{"compound": "intermetallic Ti3Co2Al", "space_group": "P4/mmm", "method": "r²SCAN", "ρ × λ (worst axis) [×10⁻¹⁶ Ω m²]": 23.1, "spin polarization of the current [%]": 37}
{"compound": "Na4Pu3VS8 (sodium plutonium vanadium sulfide)", "space_group": "R-3m", "method": "r²SCAN", "V/N [A^3/atom]": 22.4}
{"compound": "UCoAs2 (uranium cobalt arsenide)", "space_group": "P4/nmm", "method": "r²SCAN", "magnetization M [μ_B/atom]": 0.14, "expt.": "net moment = 0.45 μB/atom (roughly)"}
{"compound": "ScSbSe3", "space_group": "I4/m", "method": "r²SCAN+rVV10", "ΔHf [eV atom⁻¹]": -1.07}